Cs3CeEr2S6 [C2/m]
functional: HSE06
remark: 4f levels left out
calculated VBM–CBM gap: 2.79 eV

osarsite (OsAsS)
functional: HSE06
calculated VBM–CBM gap: 1.91 eV
experiment: band gap 1.3 eV

MoAl8 [I4/mmm]
functional: HSE06
calculated VBM–CBM gap: 0.00 eV

UO2(O2)·4H2O [No. 15]
functional: HSE06
calculated VBM–CBM gap: 4.23 eV

antifluorite potassium selenide [No. 225]
functional: B3LYP
calculated VBM–CBM gap: 3.27 eV

BaSrZn2SiGe [P3m1]
functional: vdW-DF2
calculated VBM–CBM gap: 0.00 eV

ReCs2H9 [No. 189]
functional: HSE06
calculated VBM–CBM gap: 5.91 eV

GaCuTeSe [No. 160]
functional: HSE06
calculated VBM–CBM gap: 0.00 eV
experiment: GaCuTeSe (I-42d): band gap 1.4 eV (film, optical transmittance and reflectance)

Ga4AsPSb2 [No. 2]
functional: SG4
calculated VBM–CBM gap: 0.00 eV

OsO4 [I-42m]
functional: evGW0@r²SCAN
calculated VBM–CBM gap: 7.25 eV

cubic YOH [F-43m]
functional: PBEsol
calculated VBM–CBM gap: 3.53 eV
experiment: YOH (fcc): optical gap 3.6 eV (film, direct allowed transitions, approximate value)

AgNbO7Se2 [No. 63]
functional: r²SCAN+rVV10
calculated VBM–CBM gap: 1.78 eV
experiment: band gap 3.12 eV (powder, 295 K, diffuse reflectance)

KCu4S3 [P4/mmm], +1% biaxial strain in the (001) plane
functional: HSE03
calculated VBM–CBM gap: 0.00 eV
experiment: unstrained KCu4S3 (P4/mmm): band gap 0 eV (metallic, no gap)

MoMgRbF6 [No. 74]
functional: r²SCAN+U
calculated VBM–CBM gap: 4.02 eV

Sr2Cr2O5 [Pmmm]
functional: HSE06
calculated VBM–CBM gap: 0.00 eV

Sr2YAgSe4 [P2/m]
functional: r²SCAN
calculated VBM–CBM gap: 1.10 eV